DFT results

Within DFT (r2SCAN), LaZr$_{5}$ (space group P-6m2) is found to have an imaginary part of the interband dielectric function at 0.5 eV of 75, an imaginary part of the interband dielectric function at 0.75 eV of 74, an imaginary part of the interband dielectric function at 1 eV of 63, an imaginary part of the interband dielectric function at 1.25 eV of 53, an imaginary part of the interband dielectric function at 1.5 eV of 40 and an imaginary part of the interband dielectric function at 2 eV of 26. Pt$_{2}$Si$_{2}$Yb (space group I4/mmm) was studied in MACE-MPA-0 (machine-learned potential), where its lowest optical phonon frequency at Γ (imaginary shown as negative) equals 73.03 1/cm. Within HSE06+SOC, In$_{0.6875}$Ga$_{0.3125}$As$_{0.25}$P$_{0.75}$/Al$_{0.4375}$In$_{0.5625}$As, coherently strained to (001)-oriented InP is found to have a conduction band offset of Al0.4375In0.5625As with respect to In0.6875Ga0.3125As0.25P0.75 of 0.190 eV, a valence band offset of In0.6875Ga0.3125As0.25P0.75 with respect to Al0.4375In0.5625As of -0.0284 eV, a calculated band gap E$_{g}$ of In$_{0.6875}$Ga$_{0.3125}$As$_{0.25}$P$_{0.75}$ of 1.13 eV and a calculated band gap E$_{g}$ of Al0.4375In0.5625As of 1.29 eV. Within DD-RSH-CAM, an In dopant on a Cd site in Cd$_{2}$HgS$_{3}$ (space group Cmc2$_{1}$) is found to have a (1+/0) charge transition level above the VBM of 2.04 eV and a donor ionization energy (1+/0) of 0.01 eV. Experiment gives CY2 (R-3m) a volume of 22.71 Å³/atom (diffraction). CY$_{2}$ electride (space group R-3m) was studied in DFT (LDA), where its volume equals 22 Å³ per atom. Within DFT (r2SCAN), N$_{4}$NbTaV$_{2}$ (space group P3m1) is found to have a mass per unit volume of 7.629 g cm⁻³, a mean NN distance of 1.939 angstrom, an a of 3.307 angstrom, a lattice parameter c of 9.920 angstrom and an average of the 4 shortest interatomic distances from the V site of 1.940 angstrom. Co$_{2}$RhSe$_{12}$Ta$_{4}$ (space group C2/m) was studied in r2SCAN+rVV10, where its ω$_{p}$ equals 1.80 eV, its root mean square (RMS) electron velocity on the Fermi surface equals 4.23 ×10⁵ m/s, its bulk resistivity × electron mean free path equals 71.2 ×10⁻¹⁶ Ω m², its smallest intraband plasma frequency equals 0.41 eV, its maximum Drude plasma frequency equals 3.06 eV and its ρλ along the most favorable axis equals 25.5 ×10⁻¹⁶ Ω m². Zn(0001) on B2O3(01−11) (trigonal boria structure) was studied in r2SCAN+rVV10 with HSE06 band edges, where its electron Schottky barrier equals 2.87 eV. Within DFT (r2SCAN), Au$_{2}$SnY (space group P6$_{3}$/mmc) is found to have an E$_{f}$ of -0.7 eV/atom. Within DFT (r2SCAN), FeLaSi$_{2}$ (space group Pnma) is found to have an EFG tensor eigenvalue V$_{zz}$ for La of -2.82 ×10²¹ V/m², an EFG asymmetry (La) of 0.57, a magnitude of e²qQ/h at the La site of 14.0 MHz, a highest zero-field quadrupole resonance frequency of the La nuclei of 2.91 MHz, an EFG tensor eigenvalue V$_{zz}$ for Fe of -5.07 ×10²¹ V/m² and an EFG asymmetry (Fe) of 0.01. MnCO3 (space group Pnma) was studied in r2SCAN+U, where its electron band mass equals 1.80 m_e. a-InSeS (atomic ratio In:Se:S = 10:19:71) was studied in r2SCAN+rVV10 (remark: a learned potential made the glass), where its constant-volume specific heat (harmonic approximation, 500 K) equals 0.486 kJ/(kg K) and its constant-volume specific heat (harmonic approximation, 600 K) equals 0.492 kJ/(kg K).